crystal	space group	system	experiment	theory	remark	result
Ca$_3$Al$_2$Sn$_3$	Pnma	-	-	r2SCAN meta-GGA	-	calculated band gap 0.0 eV
amorphous Ge$_{29}$Sb$_7$Te$_{64}$	-	-	-	r2SCAN+rVV10	a learned potential made the glass	density 5.472 g/cm³; Young's modulus 21.236 GPa; mean coordination 2.735; mean bond length 2.713 Å; formation energy 0.049 eV/atom
CsVCl$_6$	F$\bar{4}$3m	-	-	SevenNet-0 (machine-learned potential)	-	volume 34 Å³ per atom
LaTaO$_4$ (lanthanum orthotantalate)	P2/c	-	LaTaO4 (Cmc21): volume 13.61 Å³/atom (diffraction)	r2SCAN meta-GGA	-	volume 14 Å³ per atom
AgV2O6H	C2/c	-	-	r2SCAN meta-GGA	-	mean Bader basin volume (Ag) 19.5 Å³; mean Bader basin volume (V) 7.6 Å³; mean Bader basin volume (O) 16.4 Å³; mean Bader basin volume (H) 1.2 Å³
In$_{2.5}$Ga$_{4.5}$Te$_{10}$	R32	chemically disordered alloy	-	HSE06 hybrid DFT	-	calculated band gap 1.7 eV
Ca$_2$LaNbO$_6$	Pc	$\mathrm{Li_{Ca}}$, Wyckoff site 2a, (x, y, z) = (0.23, 0.25, 0.75), atomic chemical potentials minimizing the defect formation energy	-	r2SCAN with HSE06 band edges	further charges may be stable	formation energy with Fermi level at valence band top (charge -1) 2.59 eV
β-gold monoselenide	-	free carriers (electrons)	-	HSE06 + SOC	-	Seebeck coefficient at 600 K (doping 1e+18 per cm³) -88 μV/K; Seebeck coefficient at 600 K (doping 1e+19 per cm³) -166 μV/K; Seebeck coefficient at 600 K (doping 1e+20 per cm³) -133 μV/K